With r2SCAN, we obtain for Er2Rh3Ge in R-3m an E above hull of 0.0 meV/atom, a total DOS at the Fermi energy of 0.52 per eV per atom, a Sommerfeld parameter γ from the bare DOS at EF of 7.38 mJ/(mol K²) and a theoretical density of 11.48 g/cc.

With r²SCAN+rVV10, we obtain for Ni5GeS2 in I4/mmm an E above hull of 3 meV/atom, a cohesive energy of the solid of 4.73 eV atom⁻¹, a total DOS at the Fermi energy of 0.40 per eV per atom, a Sommerfeld parameter γ from the bare DOS at EF of 7.52 mJ/(mol K²) and a theoretical density of 6.67 g/cc.

With r2SCAN, we obtain for CMnPdY2 in P4/mmm an E above hull of 24 meV/atom, a cohesive energy of the solid of 5.19 eV atom⁻¹, a total DOS at the Fermi energy of 0.50 per eV per atom, a Sommerfeld parameter γ from the bare DOS at EF of 5.95 mJ/(mol K²) and a theoretical density of 6.23 g/cc.

Calculations on Fe3Nb2Sn in P6_3/mmc with r2SCAN yield an E above hull of 58 meV/atom, a cohesive energy of the solid of 5.07 eV atom⁻¹, a total DOS at the Fermi energy of 0.65 per eV per atom, a Sommerfeld parameter γ from the bare DOS at EF of 9.18 mJ/(mol K²), a theoretical density of 8.59 g/cc and a SOC-corrected formation energy of -0.048 eV atom⁻¹.

Calculations on Mn6O12V in R-3 with r²SCAN+U yield an E above hull of 92 meV/atom, a total DOS at the Fermi energy of 0.30 per eV per atom, a Sommerfeld parameter γ from the bare DOS at EF of 13.3 mJ/(mol K²) and a theoretical density of 5.06 g/cc.

Calculations on Ge8Ni13Zn in P3_121 with r2SCAN yield an E above hull of 11 meV/atom, a cohesive energy of the solid of 4.48 eV atom⁻¹, a total DOS at the Fermi energy of 0.46 per eV per atom, a Sommerfeld parameter γ from the bare DOS at EF of 23.8 mJ/(mol K²) and a theoretical density of 8.84 g/cc.

With r2SCAN, we obtain for PtTiV2 in P4_2/mmc an E above hull of 16 meV/atom, a cohesive energy of the solid of 5.49 eV atom⁻¹, a total DOS at the Fermi energy of 0.73 per eV per atom, a Sommerfeld parameter γ from the bare DOS at EF of 6.84 mJ/(mol K²), a theoretical density of 9.95 g/cc and a SOC-corrected formation energy of -0.573 eV atom⁻¹.

With r2SCAN, we obtain for AlCu2Ni in Pmmn an E above hull of 60 meV/atom, a cohesive energy of the solid of 4.29 eV atom⁻¹, a total DOS at the Fermi energy of 0.37 per eV per atom, a Sommerfeld parameter γ from the bare DOS at EF of 3.48 mJ/(mol K²) and a theoretical density of 7.59 g/cc.

Calculations on GaPt2Ti in I4/mmm with r2SCAN yield an E above hull of 37 meV/atom, a cohesive energy of the solid of 5.58 eV atom⁻¹, a total DOS at the Fermi energy of 0.36 per eV per atom, a Sommerfeld parameter γ from the bare DOS at EF of 3.40 mJ/(mol K²), a theoretical density of 14.07 g/cc and a SOC-corrected formation energy of -0.839 eV atom⁻¹.

Calculations on Lu2FeB6 in Pbam with r2SCAN yield an E above hull of 0.0 meV/atom, a cohesive energy of the solid of 6.30 eV atom⁻¹, a total DOS at the Fermi energy of 0.14 per eV per atom, a Sommerfeld parameter γ from the bare DOS at EF of 3.06 mJ/(mol K²) and a theoretical density of 8.99 g/cc.

Calculations on GaNi12Si3 in P4/mmm with r2SCAN yield an E above hull of 0.0 meV/atom, a cohesive energy of the solid of 4.94 eV atom⁻¹, a total DOS at the Fermi energy of 0.56 per eV per atom, a Sommerfeld parameter γ from the bare DOS at EF of 21.1 mJ/(mol K²) and a theoretical density of 8.43 g/cc.

Calculations on Cu2NbZn3 in P4/mmm with r2SCAN yield an E above hull of 42 meV/atom, a cohesive energy of the solid of 3.22 eV atom⁻¹, a total DOS at the Fermi energy of 0.36 per eV per atom, a Sommerfeld parameter γ from the bare DOS at EF of 5.04 mJ/(mol K²) and a theoretical density of 8.49 g/cc.

With r2SCAN, we obtain for MgPtSi in Pnma an E above hull of 2 meV/atom, a cohesive energy of the solid of 4.79 eV atom⁻¹, a total DOS at the Fermi energy of 0.27 per eV per atom, a Sommerfeld parameter γ from the bare DOS at EF of 1.89 mJ/(mol K²), a theoretical density of 8.56 g/cc and a SOC-corrected formation energy of -0.759 eV atom⁻¹.

Calculations on B20 AuBe with r2SCAN yield an E above hull of 0.0 meV/atom, a cohesive energy of the solid of 3.74 eV atom⁻¹, a total DOS at the Fermi energy of 0.27 per eV per atom, a Sommerfeld parameter γ from the bare DOS at EF of 1.26 mJ/(mol K²), a theoretical density of 13.29 g/cc and a SOC-corrected formation energy of -0.167 eV atom⁻¹. When it is measured, the Sommerfeld coefficient is 1.85 mJ/(mol K²) (at a low temperature, from the heat capacity, on a polycrystal).

Calculations on cubic O3SrV with r2SCAN yield an E above hull of 0.0 meV/atom, a cohesive energy of the solid of 6.04 eV atom⁻¹, a total DOS at the Fermi energy of 0.27 per eV per atom, a Sommerfeld parameter γ from the bare DOS at EF of 3.20 mJ/(mol K²) and a theoretical density of 5.47 g/cc. When it is measured, the Sommerfeld coefficient is 8.2 mJ/(mol K²) (from about 0.5 to 20 K, by heat-pulse calorimetry, on a polycrystal).

Calculations on CoFe2O9Sr3 in C2/m with r²SCAN+U yield an E above hull of 21 meV/atom, a total DOS at the Fermi energy of 0.08 per eV per atom, a Sommerfeld parameter γ from the bare DOS at EF of 2.7 mJ/(mol K²) and a theoretical density of 5.60 g/cc.